We ran r2SCAN meta-GGA on NbRh2Pt6 (No. 12) and found that its volume is 15.1 Å³ per atom. When Sr2Ti2Sb2OF2 (No. 139) (under biaxial strain of +1.5% in the (001) plane) is calculated with PET-OMat-S (machine-learned potential), the volume is 20.5 Å³ per atom. When BiAs7O12 (No. 1) is calculated with r2SCAN+D3(BJ), the volume is 15.3 Å³ per atom. When Sr4In2Au6SnGe7 (I-42m) is calculated with PET-OMAD-S (machine-learned potential), the volume is 22.0 Å³ per atom. We ran r2SCAN meta-GGA on Ca3Au7Ge4 (No. 44) and found that its volume is 20.0 Å³ per atom. When KCdScCl6 (No. 163) is calculated with r2SCAN+rVV10, the volume is 28.1 Å³ per atom. We ran r2SCAN meta-GGA on Ag2Te3 (R-3m) and found that its volume is 25.9 Å³ per atom. When Gd2Co2B3C (No. 1) (6 GPa) is calculated with GGA-PBEsol, the volume is 12.5 Å³ per atom. We ran PET-OMat-S (machine-learned potential) on ZnY2Pd3 (No. 123) (under biaxial strain of +1% in the (001) plane) and found that its volume is 19.5 Å³ per atom. We ran r2SCAN meta-GGA on KFe2S3 (No. 63) and found that its volume is 23.0 Å³ per atom. In the lab, it shows a volume of 22.56 Å³/atom (diffraction). We ran r2SCAN meta-GGA on LiNbO2 (P63/mmc) (-1.2% uniaxial strain along [11-20]) and found that its volume is 9.4 Å³ per atom. In experiments on unstrained LiNbO2 (P63/mmc), the volume is 9.66 Å³/atom (diffraction). When Sr2CuF6 (No. 64) (uniaxial [100] strain of +1%) is calculated with r2SCAN meta-GGA, the volume is 15.0 Å³ per atom. In experiments on unstrained Sr2CuF6 (Cmce), the volume is 14.88 Å³/atom (diffraction). When alpha-yttrium sulfofluoride is calculated with r2SCAN meta-GGA, the volume is 16.2 Å³ per atom. Experimentally, YSF (P63/mmc) has a volume of 19.88 Å³/atom (diffraction). We ran r2SCAN meta-GGA on LaIrAl4Si2 (P4/mmm) and found that its volume is 18.3 Å³ per atom. We ran r2SCAN meta-GGA on Ca2LaAu (Cmcm) and found that its volume is 33.4 Å³ per atom. We ran r2SCAN meta-GGA on CaPtIn3 (No. 62) and found that its volume is 23.7 Å³ per atom. We ran r2SCAN+rVV10 on KSr2ScCu2Zn2 (No. 187) and found that its volume is 30.5 Å³ per atom. We ran OFR2 on Ca2Ru2GaSi (P4mm) and found that its volume is 20.2 Å³ per atom. We ran GGA-PBEsol on FeGa2Te4 (P-42m) (-2.4% uniaxial strain along [001]) (remark: not the ground state) and found that its volume is 28.9 Å³ per atom. When Au2HgSiS2Se2 (No. 42) is calculated with PBEsol+D3, the volume is 22.8 Å³ per atom. When InGa2P3 (No. 9) is calculated with r2SCAN meta-GGA, the volume is 21.9 Å³ per atom. We ran EAM (force field) on Pt2Pd (I4/mmm) and found that its volume is 14.9 Å³ per atom. When FeNi3 (No. 59) is calculated with r2SCAN meta-GGA, the volume is 10.8 Å³ per atom. In experiments on FeNi3 (Pm-3m), the volume is 11.14 Å³/atom (diffraction). We ran r2SCAN+rVV10 on strontium diazide (No. 11) and found that its volume is 14.0 Å³ per atom.